DFT results

Formula	Space group	Case	Method	Result	measured
Ga2CoTeO8	Cmmm	-	r2SCAN+U	shear elastic modulus 111 GPa; elastic modulus 282 GPa; Poisson ratio 0.27; ρ 6.27 g cm⁻³; inverse volume compressibility 196 GPa; A^U 1.6	-
spinel ZnFe2O4	Fd-3m	at 600 K	r2SCAN+U	median mean free path of heat-carrying phonons 67 nm; median heat-carrier speed 3.5 km s⁻¹; median lifetime of the phonons responsible for heat conduction 19 ps	-
In4Cu3AgTe8	P1	-	r2SCAN+rVV10 and r2SCAN	average ħω_LO 20 meV	-
BeRu3U2	R-3m	-	r2SCAN	N(EF) with SOC 0.98 per eV per atom	-
In2CaO4	Fd-3m	-	PBEsol	cell volume per atom 14.1 Å³/atom	-
Mg3Ni3MnO8	R-3m	at 300 K	r2SCAN+U	lattice thermal conductivity κL 13 W/m-K; isotopically pure lattice thermal conductivity 14 W/m-K; phonon thermal conductivity for a grain size of 100 nm 7.9 W/m-K; lattice heat diffusivity 4.1 mm²/s; volumetric heat capacity at constant volume 3.21 MJ/(m³ K); anharmonic phonon linewidth as a percentage of phonon frequency (weighted by heat capacity) 1.3	-
film of CaSnF6(01-12) on As2Te3(100)	-	-	r2SCAN+rVV10	W_sep 0.20 J/m²; shortest interatomic distance across the interface 2.94 Å; interface dipole Δ 0.04 eV	-
C15H12N4O4	P-1	-	r2SCAN+rVV10	NN H–N separation 1.02 Å; NN C–H separation 1.08 Å; NN C–O separation 1.22 Å; NN C–N separation 1.33 Å; dNN(C–C) 1.35 Å	-
C8H12O2	P21	-	r2SCAN+rVV10	cell volume per atom 8.0 Å³/atom	volume 8.87 Å³/atom (298 K, diffraction)
AcLi2RbBr6	R-3	-	r2SCAN+rVV10	cell volume per atom 36.3 Å³/atom	-
CuScSi	P21/m	-	r2SCAN	plasma energy 1.41 eV; root-mean-square Fermi velocity 3.02 ×10⁵ m/s; figure of merit ρ0λ 80.9 ×10⁻¹⁶ Ω m²; lowest Drude plasma frequency 0.99 eV; maximum plasma frequency 1.82 eV; resistivity scaling figure of merit ρλ for the best axis 52.7 ×10⁻¹⁶ Ω m²	-
TaHf2C3	Pnma	-	r2SCAN	unscreened Drude plasma energy 5.13 eV; lowest unscreened intraband plasma energy over electric-field directions 4.91 eV; position of the lowest plasmon resonance 22.51 eV; fraction of incident sunlight absorbed by an opaque specimen 49 %; visible transmittance T_vis at a film thickness of 10 nm 49 %; hyperbolic spectral bandwidth Δ(ħω) 0.00 eV	-